First-principles data

MnSbSe$_4$ (P2/m) by r2SCAN+rVV10 => absolute value of the spin moment μ$_S$ at the Mn site (SOC included) 3.31 Bohr magnetons, total spin moment (SOC included) 2.77 μB per formula unit
Ca$_2$MnTa$_2$O$_8$ (C2/c) by r2SCAN+U => net magnetization 0.0 μB per atom
hexagonal sodium antimonide, after r2SCAN+rVV10 structural relaxation by QSGW => calculated minimum direct band gap 1.86 eV [lab value: band gap 1.1 eV (α)]
BaCaGa2Si2 (P63/mmc) by r²SCAN => average Bader volume of Ba 28.5 Å3, average Bader volume of Ca 14.8 Å3, average Bader volume of Ga 23.0 Å3, average Bader volume of Si 27.6 Å3
In$_4$GeSb$_2$Te (I$\bar{4}$2m), (101) surface by r2SCAN+rVV10 => E$_{surf}$ 0.6 J/m2
Pt$_3$CuZn$_6$ (P2$_1$/m) by r²SCAN => N(E$_F$) with SOC 0.28 per eV per atom, cohesive energy with SOC 3.21 eV atom⁻¹
4H-silicon carbide, arsenic at an interstitial site (As$_{i}$), in the growth environment that most promotes this defect by r2SCAN with HSE06 band edges (remark: further charges may be stable) => energy of formation for net charge -2 with the electron chemical potential at the VBM 17.58 eV, energy of formation for net charge -3 with the electron chemical potential at the VBM 20.96 eV
Rh2Ru4MoTa (P4/mmm) by PET-OMat-S (machine-learned potential) => V/N 15 Å^3/atom
potassium ferrite (Pbca) by r2SCANh => spin moment of iron 3.66 Bohr magnetons [lab value: ordered moment 3.91 μB (for Fe)]
CaPdSn (Pnma), (201) surface by r²SCAN => E$_{surf}$ 1.0 J/m2
TiCo$_5$Ga$_2$ (I4/mmm) by r²SCAN => Fermi-level density of states 0.38 per eV per atom
RuCuZn$_2$ (Fm$\bar{3}$m), (210) surface by r²SCAN => work function 4.4 eV